Simulation summary

According to DFT (PBEsol), the (10$\bar{1}$0) face of La$_3$CrAl$_3$Ge$_2$ (space group P$\bar{6}$2m, no. 189) (12.4 Å thick film) has a density of states within about 0.2 eV of the Fermi level of 0.572 states/eV per atom, a spin polarisation near the Fermi level of 1.66 % and a largest spin moment on one atom of 2.737 μB. At the r2SCAN with HSE06 band edges level, Li$_{Dy}$ in Li$_3$DySb$_2$ (space group P$\bar{3}$m1, no. 164) (optimal growth conditions for forming the defect) (remark: further charges may be stable) shows a formation energy with Fermi level in mid gap of 0.19 eV. According to DFT (r2SCAN), LaGaOSe2 (space group Pca21) has an elastic constant (C44) of 32.8 GPa, an elastic constant (C55) of 31.1 GPa and an elastic constant (C66) of 32.7 GPa. At the DFT (r2SCAN) level, Pb2SiGe2 (space group R3m) (on the lattice of Sn2SiGe2) shows a mean distance to the nearest neighbour of 2.527 Å and a mean distance from the Pb site to its 4 nearest neighbours of 2.733 Å. According to DFT (r2SCAN), η-Nb$_3$Fe$_3$N (remark: metallic, and in good metals electrons carry most of the heat) has a bulk over shear modulus of 1.88, a longitudinal sound speed of 6.75 km/s, a transverse sound speed of 3.77 km/s, a mean sound speed of 4.20 km/s, a Debye temperature of 526 K and a minimum lattice thermal conductivity of 1.4 W/(m K). According to r2SCAN+rVV10, Rb$_3$GeS$_3$ (space group C2/m, no. 12) has an energy above hull of 0.0 meV/atom, a cohesive energy of 3.48 eV/atom and a density of 3.30 g/cm³. According to DFT (r2SCAN), Na$_3$Np$_2$NbN$_6$ (space group P$\bar{1}$, no. 2) has a mean Bader basin volume (Na) of 8.6 Å³, a mean Bader basin volume (Np) of 16.1 Å³, a mean Bader basin volume (Nb) of 10.8 Å³ and a mean Bader basin volume (N) of 16.1 Å³. According to DFT (PBEsol), KZnP (space group P6$_3$/mmc, no. 194) has a calculated band gap of 0.9 eV. At the r2SCAN+rVV10 with HSE06 band edges level, a hexagonal AlN (10$\bar{1}$0)/trigonal Se (10$\bar{1}$0) junction shows a valence offset (film less substrate) of -1.48 eV and a conduction offset (film less substrate) of 2.59 eV. According to r2SCAN+rVV10, BiPdIn$_2$S$_6$ (space group P2$_1$/m, no. 11) (remark: elastically unstable) has an elastic constant (C46) of 5.2 GPa. According to DFT (r2SCAN), Sr$_2$CaRuO$_6$ (space group I4/m, no. 87) (-0.8% (001) biaxial strain) has a calculated band gap of 0.0 eV. At the r2SCAN with HSE06 band edges level, N on O's site in Sr2CuO2Br (space group R-3m) shows a zero phonon line (hole capture at charge -1) of 2.38 eV, a relaxation energy (hole capture at charge -1) of 0.51 eV, a mean phonon energy (hole capture at charge -1) of 46 meV, a lower bound on the Huang Rhys factor (hole capture at charge -1) of 11.1, a classical barrier to nonradiative capture (hole capture at charge -1) of 1.74 eV and an emission peak if radiative (hole capture at charge -1) of 1.88 eV. At the r2SCAN+rVV10 level, Rb$_3$TbY$_2$S$_6$ (space group C2/m, no. 12) shows an electron density of states mass of 1.4 m_e, an effective density of conduction states at 300 K of 4e+19 per cm³, a distance to the next conduction band of 0.47 eV, a hole mass of 0.94 m_e, a hole density of states mass of 1.8 m_e and an effective density of valence states at 300 K of 6e+19 per cm³. At the r2SCAN+rVV10 level, K$_2$PrBr$_5$ (space group Pnma, no. 62) shows a rms displacement along one axis at 0 K (K) of 0.068 Å, a rms displacement along one axis at 0 K (Pr) of 0.039 Å and a rms displacement along one axis at 0 K (Br) of 0.052 Å. At the DFT (r2SCAN) level, Eu2(CN2)Cl2 (space group C2/m) shows an electron mass (at 35° from the normal to the ab plane) of 1.2 m_e, an electron mass (along b) of 1.6 m_e and an electron mass (at 35° from a) of 1.7 m_e. According to GW (G₀W₀@r2SCAN), MgGaO(BO3) (space group Pnma) has a calculated least direct gap of 6.57 eV, a quasiparticle weight at valence top of 0.80, a quasiparticle weight at conduction bottom of 0.85, a calculated band gap with spin-orbit coupling of 6.54 eV and a calculated least direct gap with spin-orbit coupling of 6.57 eV. According to DFT (PBEsol), TaV$_2$C$_2$ (space group Immm, no. 71) has an elastic Debye temperature of 574.2 K. According to DFT (r2SCAN), KBaPdH$_3$ (space group P6$_3$/mmc, no. 194) has an electron density of states mass of 4.2 m_e, an effective density of conduction states at 300 K of 2.2e+20 per cm³, a distance to the next conduction band of 0.00 eV, a hole mass of 0.97 m_e, a hole density of states mass of 1.4 m_e and an effective density of valence states at 300 K of 4.3e+19 per cm³. At the DFT (r2SCAN) level, Bi2S6O21 (space group P-1) shows a mean Bader charge (Bi) of 2.31 e, a mean Bader charge (S) of 4.01 e and a mean Bader charge (O) of -1.37 e. According to r2SCAN+rVV10, Cs₃HIF (space group P2₁/m, No. 11) has a calculated least direct gap of 3.56 eV and a calculated band gap with spin-orbit coupling of 3.48 eV. At the DFT (r2SCAN) level, Ta$_3$IrAl$_2$C (space group Fd$\bar{3}$m, no. 227) shows a nearest neighbours (Ta–C) of 2.19 Å and a nearest neighbours (Ir–Al) of 2.53 Å. At the r2SCAN+rVV10 level, cubic perovskite CsPbI$_3$ shows a bulk over shear modulus of 2.12, a longitudinal sound speed of 2.47 km/s, a transverse sound speed of 1.33 km/s, a mean sound speed of 1.48 km/s, a Debye temperature of 120 K and a minimum lattice thermal conductivity of 0.21 W/(m K). According to r2SCAN+rVV10, SiSe2 (space group P-4m2) has a formation energy of -0.4 eV/atom. As measured, SiSe2 (Ibam) has a formation enthalpy of -180 kJ/mol, or -0.61 eV/atom (298 K, thermochemical tables). At the hybrid DFT (HSE06) level, CaSnS3 (space group Pnma) shows a calculated least direct gap of 1.96 eV, a calculated band gap with spin-orbit coupling of 1.61 eV and a calculated least direct gap with spin-orbit coupling of 1.94 eV. In experiments on CaSnS3 (orthorhombic, Pnma), the band gap is 1.72 eV (film). According to r2SCAN+rVV10 and r2SCAN, KAs$_4$O$_6$I (space group P6/mmm, no. 191) has a mean longitudinal polar phonon of 37 meV. According to r2SCAN+U, Tl2RhNp3O12 (space group P1) has a magnetic moment of 0.0 μB/atom. According to MGGAC, Mg$_4$CuSe$_5$ (space group Immm, no. 71) has a density of states within about 0.2 eV of the Fermi level of 0.336 states/eV per atom. At the r2SCAN+U level, Cs₂CeCu₃F₁₂ (space group R3̄m, No. 166) shows a field gradient Vzz (Cs) of -0.88 ×10²¹ V/m², a field gradient's asymmetry (Cs) of 0.32, a quadrupole coupling size (Cs) of 0.073 MHz, a highest NQR line (Cs) of 0.015 MHz, a field gradient Vzz (Cu) of -22.9 ×10²¹ V/m² and a field gradient's asymmetry (Cu) of 0.13. According to DFT (r2SCAN), CuZn$_6$Al$_2$ (space group C2/m, no. 12) has an interband ε2 (0.5 eV) of 84, an interband ε2 (0.75 eV) of 65, an interband ε2 (1 eV) of 63, an interband ε2 (1.25 eV) of 58, an interband ε2 (1.5 eV) of 49 and an interband ε2 (2 eV) of 38. According to hybrid DFT (HSE06), Sr$_2$Mo$_2$O$_5$N (space group Pmmm, no. 47) has a sizes of the largest moments within atomic spheres (Mo) of 0.80 μB. At the r2SCAN+rVV10 with HSE06 band edges level, a hexagonal ZnO (0001)A/cubic Si (111) junction, coincidence cell 2 (remark: this method missed its lab check) shows a conduction offset (film less substrate) of 0.36 eV. According to r2SCAN+rVV10, P4/mmm FeNi(001) on I41/a CaWO4(001) has a shortest distance across of 2.01 Å and an interface dipole of 0.60 eV.